Simulation summary

Crystal; Space group; Case; Theory; Cell volume per atom [Å³/atom]; observed
Ca2GeO4; P21/c, No. 14; -; SevenNet-0 (machine-learned potential); 13.6; Ca2GeO4 (Pnma): volume 14.46 Å³/atom (295 K, diffraction)
SrLaPt4; F-43m, No. 216; -; DFT (r2SCAN); 19.9; -
ScMoO2; P-1, No. 2; -; DFT (r2SCAN); 12.3; -
NiPSe; Pbcn; -; r²SCAN+rVV10; 17.1; -
GaAl2P3; Imm2; +1% uniaxial strain along [100]; GFN1-xTB (tight binding); 21.8; -
La4Bi3Te; P2/c, No. 13; +0.5% (100) biaxial strain; DFT (PBEsol); 34.8; -
MgHgZn2Te4; Ama2, No. 40; -; hybrid DFT (HSE06); 31.7; -
C14H28Cu2O20; P-1, No. 2; -; r²SCAN+rVV10; 8.2; -